Crystal & Space group & Case & Theory & Remark & Result & experiment \\
\hline
CaLaAl2Si2 & P-6m2 & - & DFT-r2SCAN & - & energy of formation -0.57 eV/atom & - \\
MgGeO3 & Pbca & - & DFT-r2SCAN & - & gap slope with pressure 33.7 meV/GPa; theoretical gap slope with log volume -3.97 eV; theoretical least direct gap slope with log volume -3.97 eV; hydrostatic bulk modulus 118 GPa & MgGeO3 (R-3): bulk modulus = 180 GPa (single crystal, high-pressure single-crystal X-ray diffraction) \\
tungstenite (tungsten disulfide) & P6₃/mmc & niobium at the tungsten position neighboring a missing tungsten atom & DFT-HSE06 & Nb_W–v_W(-3) may not be converged; another spin is within 0.1 eV & net spin moment (charge -3) 0 μB & - \\
trigonal Y₃GaAl₂ & P3̄m1 & - & DFT-r2SCAN & - & energy of formation -0.50 eV/atom & - \\
CoAl(110)/Sb(0001) & - & - & r²SCAN+rVV10 & - & work of separation 1.61 J/m²; shortest distance across 2.43 Å; contact potential 0.721 eV & - \\
monoclinic Na₂Li₂TaO₄ & C2/m & - & DFT-HSE06 & doubtful: it includes the strain energy of another functional's geometry & energy of formation -2.10 eV/atom & - \\
Ca4As2S & I-42d & - & DFT-r2SCAN & - & elastic constant (C11) 105 GPa; elastic constant (C12) 22.3 GPa; elastic constant (C13) 20.0 GPa; elastic constant (C33) 91.7 GPa; elastic constant (C44) 23.3 GPa; elastic constant (C66) 24.6 GPa & - \\
tetragonal ordered Ta₀.₅Nb₀.₅Pd & P4mm & - & DFT-PBEsol & - & density of states within about 0.2 eV of the Fermi level 0.689 states/eV per atom; mean Fermi velocity 3.938 10⁵ m/s; shear modulus (Hill average) 47.34 GPa; Young's modulus (Hill average) 132.4 GPa; elastic constant C11 248.9 GPa; elastic constant C12 241.7 GPa & - \\